Simulation summary

Sn3P4 (space group P-43m); HSE; theoretical band-gap energy: 1.53 eV
antiperovskite Sc3InC (space group Pm-3m), holes; HSE06 + SOC; Seebeck coefficient at 900 K and a carrier concentration of 1e+18 cm⁻³: -13 μV/K; Seebeck coefficient at 900 K and a carrier concentration of 1e+19 cm⁻³: -11 μV/K; Seebeck coefficient at 900 K and a carrier concentration of 1e+20 cm⁻³: 12 μV/K; Seebeck coefficient at 900 K and a carrier concentration of 1e+21 cm⁻³: 93 μV/K
Ca4Ir4Ga2SiGe (space group I4mm); GGA-PBEsol; longitudinal sound velocity vl (polycrystalline): 4.187 km s⁻¹; polycrystalline transverse sound velocity: 2.467 km s⁻¹; Debye temperature from elastic constants: 299.5 K
amorphous Ni75Y17Fe8; r²SCAN (remark: a learned potential made the glass); dens.: 7.805 g/cm³; E_form: -0.129 eV atom⁻¹
Y4P2Te (space group R-3m); r2SCAN+rVV10; phosphorus electric field gradient (Vzz): 0.58 ×10²¹ V/m²; electric field gradient asymmetry η at the phosphorus nucleus: 0.00; tellurium electric field gradient (Vzz): 6.64 ×10²¹ V/m²; electric field gradient asymmetry η at the tellurium nucleus: 0.00
SrLu2O4 (space group Cmcm); r²SCAN; elastic shear modulus: 73.8 GPa; elastic modulus: 188 GPa; transverse contraction ratio: 0.27; crystallographic density Dx: 8.45 g/cm³; K: 139 GPa; elastic anisotropy (universal index): 0.50
PbSe (space group I4/mmm); HSE; theoretical monolayer band gap: 1.86 eV
MgAl2O4 spinel (space group Fd-3m), Mg on Al's site, in the growth that favours it most; r2SCAN with HSE06 band edges (remark: further charges may be stable); formation energy for EF in the middle of the band gap: -0.20 eV
C8H8N18O8 (space group P-1), -1% (001) biaxial strain; rVV10; average volume per atom: 10.0 A^3/atom [experimental value: unstrained C8H8N18O8 (P-1): volume = 10.31 Å³/atom (85 K, diffraction)]
SrMg6Si2 (space group P4/mmm); r²SCAN; bulk resistivity times mean free path along the axis where the product is largest: 20.5 ×10⁻¹⁶ Ω m²
Y3ZnN (space group Pnma); r²SCAN; αs (opaque sample): 53 %; visible light transmittance of a 10 nm film: 32 %; spectral width of the hyperbolic regime: 0.00 eV; ⟨ε2^inter⟩ (800–2500 nm): 22
C10H32CuN2O14P4 (space group P-1); r2SCAN+rVV10; depth of the other spin channel's band edge below the valence band maximum: 0.10 eV; energy separation between the spin-up and spin-down conduction band minima: 3.45 eV
Ni2AuGe4 (space group R-3m); r²SCAN; free-carrier plasma energy without interband screening: 5.77 eV; lowest principal unscreened plasma frequency: 4.15 eV; lowest-energy plasmon: 17.18 eV; localized surface plasmon resonance quality factor −ε1/ε2 at 633 nm: 0.13; αs (opaque sample): 36 %; visible light transmittance of a 10 nm film: 18 %
MgHfAu2 (space group Fm-3m); r²SCAN; volume-normalized absorption cross section of a small nanosphere in water (400–700 nm): 25 μm²/μm³; volume-normalized absorption cross section of a small nanosphere in water (700–1350 nm): 5.7 μm²/μm³
PrPdIn2 (space group I4mm); r²SCAN; plasma frequency: 1.29 eV; rms electron group velocity at EF: 1.87 ×10⁵ m/s; ρ0λ product: 60.1 ×10⁻¹⁶ Ω m²; minimum plasma frequency: 1.21 eV; largest intraband plasma frequency: 1.45 eV; resistivity scaling figure of merit ρλ for the best axis: 50.5 ×10⁻¹⁶ Ω m²
kesterite-type Cu2ZnGeS4; HSE; theoretical band-gap energy: 1.95 eV [experimental value: band gap = 2.25 eV (single crystal, spectroscopic ellipsometry at room temperature)]